Simulation summary

r²SCAN+rVV10 run on alpha-MoTe2, uniaxial strain ε = +1% along [0001] finished: min. optical phonon freq. at Γ (imag. as negative) = 22.20 cm⁻¹, average lattice thermal conductivity at 300 K = 18.70 W/m·K, 300 K lattice thermal conductivity (LTC) transverse to the c axis = 27.03 W/m·K, lattice thermal conductivity in the c direction at 300 K = 2.056 W/m·K, average κ_L at 300 K (isotopically pure) = 20.00 W/m·K [measured: unstrained MoTe2 (P63/mmc): thermal conductivity 2.5 W/(m K) (single crystal, along c, 300 K, TDTR), thermal conductivity 19 W/(m K) (single crystal, in the basal plane, 300 K, beam-offset TDTR)]
r²SCAN+D3(BJ) run on Hg2SbI2 (space group P-1) finished: min. optical phonon freq. at Γ (imag. as negative) = 23.83 cm⁻¹
DFT-PBEsol run on ordered Hf0.5Zr0.5GeO4 (space group Cm, #8) finished: min. optical phonon freq. at Γ (imag. as negative) = 88.93 cm⁻¹, mean high-frequency relative permittivity = 4.256, long-wavelength index of refraction (isotropic average) = 2.063
MACE-MPA-0 (machine-learned potential) run on BaZn2O3 (space group Immm) finished: min. optical phonon freq. at Γ (imag. as negative) = 81.10 cm⁻¹
rVV10 run on Ge2Sc2Se5 (space group R3m) finished: min. optical phonon freq. at Γ (imag. as negative) = 25.71 cm⁻¹
DFT (r2SCAN) run on ordered In0.2Al0.8Sb0.8As0.2 (space group R3m, #160) finished: min. optical phonon freq. at Γ (imag. as negative) = 32.44 cm⁻¹
PET-OMat-S (machine-learned potential) run on ordered AlP0.5As0.5 (space group R-3m, #166) finished: min. optical phonon freq. at Γ (imag. as negative) = 72.45 cm⁻¹
GFN1-xTB (tight binding) run on ordered InP0.8Sb0.2 (space group Imm2, #44), under biaxial strain of -3.6% in the (100) plane finished: min. optical phonon freq. at Γ (imag. as negative) = -30.40 cm⁻¹
DFT-PBEsol run on InGaLu3N5 (space group Imm2, #44) finished: min. optical phonon freq. at Γ (imag. as negative) = -167.1 cm⁻¹
PET-MAD-S 1.6 (machine-learned potential) run on Nb5Ta (space group C2/m, #12) finished: min. optical phonon freq. at Γ (imag. as negative) = 95.89 cm⁻¹
SevenNet-0 (machine-learned potential) run on Pb2ZnZr (space group P4/mmm, #123), P = 1.5 GPa finished: min. optical phonon freq. at Γ (imag. as negative) = 18.67 cm⁻¹
PET-OMAD-S (machine-learned potential) run on ordered Ba0.5Ca0.5AuP (space group P-3m1, #164) finished: min. optical phonon freq. at Γ (imag. as negative) = 57.73 cm⁻¹
rVV10 run on Al2CuPt (space group I4/mmm, #139) finished: min. optical phonon freq. at Γ (imag. as negative) = 91.73 cm⁻¹
MACE-MPA-0 (machine-learned potential) run on CuIr2Ba (space group R3m, #160) finished: min. optical phonon freq. at Γ (imag. as negative) = 39.16 cm⁻¹
DFT (r2SCAN) run on CdSiAsP (space group I212121, #24), constrained to the ZnSiAsP lattice finished: min. optical phonon freq. at Γ (imag. as negative) = 38.48 cm⁻¹, mean high-frequency relative permittivity = 10.19, long-wavelength index of refraction (isotropic average) = 3.192
DFT-PBEsol run on SrAg2PbCl6 (space group R-3), +0.75% uniaxial strain along [1-100] finished: min. optical phonon freq. at Γ (imag. as negative) = 35.71 cm⁻¹
PBEsol+D3 run on SbN2F5 (space group Immm) (remark: doubtful: it relaxed to a cell whose proportions differ from the given one's by over 8%) finished: min. optical phonon freq. at Γ (imag. as negative) = 61.86 cm⁻¹
hybrid DFT (HSE06) run on NiGeO3 (space group R-3, #148) finished: min. optical phonon freq. at Γ (imag. as negative) = 178.9 cm⁻¹
PET-OMat-S (machine-learned potential) run on Ga2Au2HfSr (space group P-6m2, #187) finished: min. optical phonon freq. at Γ (imag. as negative) = 67.90 cm⁻¹
PET-OMAD-S (machine-learned potential) run on Ga5N2PAs2 (space group R3m, #160) finished: min. optical phonon freq. at Γ (imag. as negative) = 44.31 cm⁻¹
DFT (r2SCAN) run on Cu2PdFe (space group P4mm, #99), uniaxial strain ε = +1% along [100] finished: min. optical phonon freq. at Γ (imag. as negative) = 116.3 cm⁻¹
DFT (r2SCAN) run on ordered Mg0.75Zn0.25Se0.5Te0.5 (space group R3m, #160) finished: min. optical phonon freq. at Γ (imag. as negative) = 35.25 cm⁻¹
DFT-PBEsol run on BiCdInCl6 (space group P312, #149) finished: min. optical phonon freq. at Γ (imag. as negative) = 32.11 cm⁻¹, mean high-frequency relative permittivity = 4.020, long-wavelength index of refraction (isotropic average) = 2.005, double refraction (n_e − n_o) = -0.062
PET-MAD-S 1.6 (machine-learned potential) run on Hf3Mo4 (space group I4/mmm) finished: min. optical phonon freq. at Γ (imag. as negative) = 58.45 cm⁻¹
DFT-PBEsol run on RhCaN (space group P4/mmm, #123) finished: min. optical phonon freq. at Γ (imag. as negative) = 162.9 cm⁻¹
SevenNet-0 (machine-learned potential) run on Al5P3O3 (space group Pmm2, #25) finished: min. optical phonon freq. at Γ (imag. as negative) = 86.97 cm⁻¹
DFT-PBEsol run on Cu2ZnSnS4 (space group I-42m), +2.25% uniaxial strain along [100] finished: min. optical phonon freq. at Γ (imag. as negative) = 71.40 cm⁻¹
DFT (r2SCAN) run on RuMnW2 (space group Fm-3m, #225) finished: min. optical phonon freq. at Γ (imag. as negative) = 110.1 cm⁻¹
PET-MAD-S 1.6 (machine-learned potential) run on NaLiTe (space group F-43m) finished: min. optical phonon freq. at Γ (imag. as negative) = 173.8 cm⁻¹
hybrid DFT (HSE06) run on ordered In0.6Al0.4P0.8Sb0.2 (space group Imm2, #44) finished: min. optical phonon freq. at Γ (imag. as negative) = 47.33 cm⁻¹
DFT (r2SCAN) run on ordered Sr2Si0.5Ge0.5O4 (space group F222, #22), under +2.25% shear between [100] and [001] finished: min. optical phonon freq. at Γ (imag. as negative) = 68.58 cm⁻¹
PET-OMat-S (machine-learned potential) run on LaTi2In3 (space group P4/mmm) finished: min. optical phonon freq. at Γ (imag. as negative) = 69.89 cm⁻¹